Computed values

IrIn6 (space group P4/mmm, tetragonal)
functional: TM
V/N: 23.2 Å³ per atom

MgAg2GeSSe3 (space group Cm, monoclinic)
functional: MACE-MPA-0 (machine-learned potential)
V/N: 25.9 Å³ per atom

InAl2P3 (space group P3m1, trigonal), (0001)-plane biaxial strain: +0.5%
functional: PBEsol
V/N: 22.1 Å³ per atom

NaGeN (space group P63mc)
functional: r2SCAN
V/N: 14.3 Å³ per atom

Cu2ZnSnTeSe3 (space group Cm, monoclinic)
functional: HSE06+D3
V/N: 23.6 Å³ per atom

BiTe2 (space group C2/m, monoclinic)
functional: r2SCAN+rVV10
V/N: 35.1 Å³ per atom

CaIr3 (space group P3m1, trigonal)
functional: r2SCAN
V/N: 17.0 Å³ per atom

zircon-type scandium vanadate (space group I4_1/amd, tetragonal), -3.6% [001] uniaxial strain
functional: vdW-DF3-opt2
V/N: 11.6 Å³ per atom
observed: unstrained ScVO4 (I41/amd): volume = 11.72 Å³/atom (diffraction)

In4C3 (space group R-3m, rhombohedral)
functional: r2SCAN
V/N: 17.0 Å³ per atom

La2YInO (space group P4/mmm)
functional: r2SCAN+rVV10
V/N: 24.6 Å³ per atom

PbTe (lead telluride) (space group P6_3/mmc, hexagonal), +1.6% [11-20] uniaxial strain
functional: PBEsol0
V/N: 34.0 Å³ per atom
observed: unstrained PbTe (Fm-3m): volume = 33.61 Å³/atom (298 K, diffraction)

Mg2CoRhSb2 (space group Ibam, orthorhombic)
functional: r2SCAN
V/N: 18.9 Å³ per atom

CdSc2O (space group R-3m, rhombohedral)
functional: SevenNet-l3i5 (machine-learned potential)
remark: doubtful: it relaxed to a cell whose proportions differ from the given one's by over 8%
V/N: 16.7 Å³ per atom

Sc2CrIr9 (space group P4/mmm)
functional: r2SCAN
V/N: 14.7 Å³ per atom

LiInSe2 (lithium indium selenide) (space group R-3m, rhombohedral)
functional: HSE06
V/N: 21.5 Å³ per atom

Mo3MnGa2C2 (space group P3m1, trigonal)
functional: r2SCAN
V/N: 12.8 Å³ per atom

Ga4NP3 (space group P3m1, trigonal), +2% [1-100] uniaxial strain
functional: MACE-MPA-0 (machine-learned potential)
V/N: 18.7 Å³ per atom

AlGa2As2Sb (space group P3m1, trigonal)
functional: PET-OMat-S (machine-learned potential)
V/N: 26.0 Å³ per atom

hexagonal perovskite barium nickelate, (10-10)-plane biaxial strain: -0.75%
functional: vdW-DF-C09
V/N: 12.8 Å³ per atom
observed: unstrained BaNiO3 (P63/mmc): volume = 13.20 Å³/atom (diffraction)

RaU2O7 (space group I4_1/amd, tetragonal)
functional: r2SCAN
V/N: 15.7 Å³ per atom

YAG garnet
functional: r2SCAN
V/N: 10.8 Å³ per atom
observed: volume = 10.77 Å³/atom (293 K, diffraction)

Pb5STe2Se2 (space group Imm2, orthorhombic), +1% [010] uniaxial strain
functional: r2SCAN
V/N: 31.3 Å³ per atom

CeIr2 (space group Fd-3m)
functional: r2SCAN
V/N: 18.2 Å³ per atom

V2Al3 (space group P4_132, cubic)
functional: r2SCAN+D3(BJ)-ATM
V/N: 14.7 Å³ per atom